DFT results

LaMg2Pd (Cmcm) | r²SCAN | density 5.15 g/cm³ | energy above competing phases -27 meV/atom | cohesive energy 3.41 eV/atom | states at Fermi level 0.52 per eV per atom
In2GaAs3 (I-4m2) | PET-OMAD-S (machine-learned potential) (remark: without LO-TO splitting) | top optical phonon 235 cm-1
MgPtGe (Pnma), nonmagnetic calculation | r²SCAN | energy of formation -0.65 eV/atom
Li2IrF6 (P-31m) | r²SCAN | largest atomic moment 0.52 μB | magnetisation 0.00 T | lead of parallel spins over the best other order -4 meV per magnetic atom
ordered MgIn2.5Ga0.5 (P4/mmm) | GGA-PBE | volume 24.6 Å³/atom
mitrofanovite Pt3Te4 (R-3m) | vdW-DF-cx | volume 23.3 Å³/atom; vs measured: volume 23.21 Å³/atom (diffraction)
tantalum dihydride (TaH2) (Fm-3m) | r²SCAN | density 13.24 g/cm³ | energy above competing phases 45 meV/atom | cohesive energy 4.32 eV/atom | states at Fermi level 0.34 per eV per atom
dicopper oxide (Cu2O) (Pn-3m) | GW (G₀W₀@PBE) | theoretical band gap 1.25 eV; vs measured: band gap 2.1 eV (cuprite)
double perovskite Ba2MgTeO6 | r²SCAN | density 6.44 g/cm³ | energy above competing phases -77 meV/atom | cohesive energy 5.03 eV/atom
NaLiMoO4 (P4122) | GW (G₀W₀@r2SCAN) | theoretical band gap 7.06 eV
CuNi4O5 (I4/m) | r²SCAN | energy of formation -1.04 eV/atom
Li2ZnSiS4 (Pmn21) | r²SCAN | density 2.53 g/cm³ | energy above competing phases 11 meV/atom | cohesive energy 3.81 eV/atom
1T-NiTe2 (P-3m1) | r2SCAN+rVV10 | theoretical band gap 0.00 eV; vs measured: band gap 0 eV (a metal, no gap)
TiSeTe (P3m1), ultrathin sheet, 1-layer | PBE+D3(BJ) | cleavage energy 0.57 J/m2
SrAgBr (P4/nmm) | r²SCAN | least plasma energy over polarisations 0.35 eV | share of sunlight that a flat surface absorbs 46 % | plasmonic quality −ε1/ε2 at 633 nm 0.00 | reflectance at 633 nm 49 % | transmittance of daylight through a film 10 nm thick 71 %
LaAgCd (P-62m) | PBEsol with the coupling to phonons | Sommerfeld coefficient γ 13.13 mJ/(mol K²)